| compound | space group | system | observed | theory | remark | result |
|---|---|---|---|---|---|---|
| VMoF6 | #148 | - | - | HSE | - | calculated electronic band gap 2.67 eV |
| MgIr | Pm-3m | - | - | r²SCAN | - | CIE 1976 lightness 78; redness (a*) 11; b* (CIELAB color) 3; chroma C* 12 |
| MgV2Ir3Sb3 | #9 | - | - | r²SCAN | - | average electron effective mass 1.10 m0 |
| SrCI | #12 | - | - | r2SCAN+rVV10 | - | hole mass 24° off the a-axis 0.73 m0; b-axis hole effective mass 1.8 m0; m*_h (11° off [10−1]) 3.2 m0 |
| KCeSe2 | #166 | - | - | r2SCAN+rVV10 | - | width of the fully spin-polarized energy window below the VBM 1.56 eV; spin splitting between the conduction band edges 0.20 eV |
| SrCuZnGa2 | I-4m2 | on the lattice of SrAuZnGa2 | - | GAM | - | calculated electronic band gap 0.00 eV |
| MnAl3 | Pm-3m | at 12 GPa | - | r2SCAN+SOC | - | DOS near E_F (about ±0.2 eV) 0.451 states/eV per atom; max. atomic spin moment m_s 2.280 Bohr magnetons; maximum absolute local orbital moment 0.009 Bohr magnetons |
| InGaS3 | P61 | - | - | r²SCAN | - | elastic stiffness C11 51.1 GPa; elastic stiffness C12 22.2 GPa; elastic stiffness C13 19.6 GPa; elastic stiffness C33 66.3 GPa; elastic stiffness C44 23.1 GPa |
| K2LaPuO4 | #10 | - | - | r2SCAN+U | - | energy above hull (E_hull) 2 meV atom⁻¹; calculated density 6.05 g/cm^3 |
| BaYB12 | P4/mmm | O substituting for B (site 1 of 3), 1 in 24 | - | HSE | - | DOS near E_F (about ±0.4 eV) 0.058 states/eV per atom |
| Pb0.238Ti0.762O2 | #136 | substitutionally disordered alloy | - | r²SCAN | - | average Pb–O nearest-neighbor distance 2.14 Å; average Ti–O nearest-neighbor distance 1.98 Å |
| LaPdAsO | #129 | - | - | r²SCAN | - | La 5d contribution to N(E_F) in states per eV per La atom 0.16; La 4f contribution to N(E_F) in states per eV per La atom 0.060; Pd 4d contribution to N(E_F) in states per eV per Pd atom 0.43; As 4s contribution to N(E_F) in states per eV per As atom 0.016; As 4p contribution to N(E_F) in states per eV per As atom 0.67; O 2p contribution to N(E_F) in states per eV per O atom 0.044 |
| xenotime YPO4 | - | - | optical gap 8.55 eV (powder, 7 K, exciton peak in VUV luminescence excitation spectrum) | r2SCAN0 | - | calculated smallest direct band-gap energy E_g,dir 9.29 eV |
| NbCoGe | F-43m | - | - | HSE | doubtful | directionally averaged hole effective mass (harmonic mean) 0.600 m0 |
| ordered Sr0.375Ca0.625Te | #166 | evaluated at temperature T = 600 K | - | r2SCAN+rVV10 | - | 50% thermal conductivity accumulation frequency 47 1/cm; 90% thermal conductivity accumulation frequency 91 1/cm |
| 1T-TaSe2 | #164 | ε_[11-20] = -1.6%, uniaxial | - | HSE06+D3(BJ) | - | min. optical phonon freq. at Γ (imag. as negative) 166.2 1/cm |
| MoSiN4 | R3m | - | - | HSE06 with spin-orbit coupling where it matters, at 300 K | - | hole density-of-states effective mass (HSE06) 1.85 m0 |
| InGaN2(100) [wurtzite (11-20)] with a MoP2(010) overlayer | - | - | - | r2SCAN+rVV10 | this method failed a lab check: work of separation | work of separation W_sep 1.92 J m-2 |
| PdSn5As4 | #139 | - | - | r²SCAN | - | ħω_p (intraband, unscreened) 6.48 eV; minimum unscreened plasma energy over polarizations 4.99 eV; ħω of the lowest plasmon 15.60 eV; quasi-static Q_LSPR (−ε_1/ε_2) at 633 nm 0.56; solar-weighted absorptance of an optically thick sample 24 %; visible light transmittance of a 10 nm film 11 % |
| AlOCl | - | neutral vacant oxygen site in a sheet, 24-atom supercell | - | r²SCAN | - | thickness d from the bottommost to the topmost atom 5.605 Å; mean outward displacement of first-shell atoms from the defect site -0.138 Å; maximum displacement of a host atom from its unrelaxed position 0.300 Å |
| Zr4InC2Te | #187 | - | - | r²SCAN | - | average net Bader charge per Zr atom 1.64 e; average net Bader charge per In atom -0.96 e; average net Bader charge per C atom -2.24 e; average net Bader charge per Te atom -1.14 e |
| baddeleyite-type NbNO | - | - | volume 10.65 Å³/atom (diffraction) | LDA | - | average volume per atom 10.2 A^3/atom |
| FeAl3 | P42/mnm | - | - | r²SCAN | - | vibrational free energy F_vib at T = 50 K 52 meV atom⁻¹; vibrational free energy F_vib at T = 100 K 51 meV atom⁻¹; vibrational free energy F_vib at T = 200 K 41 meV atom⁻¹; vibrational free energy F_vib at T = 298 K 23 meV atom⁻¹; vibrational free energy F_vib at T = 600 K -72 meV atom⁻¹; vibrational free energy F_vib at T = 1000 K -255 meV atom⁻¹ |
| YbRu2Si2 | #139 | neutral vacant ytterbium site, 25-atom supercell | - | BEEF-vdW | - | DOS near E_F (about ±0.4 eV) 0.491 states/eV per atom |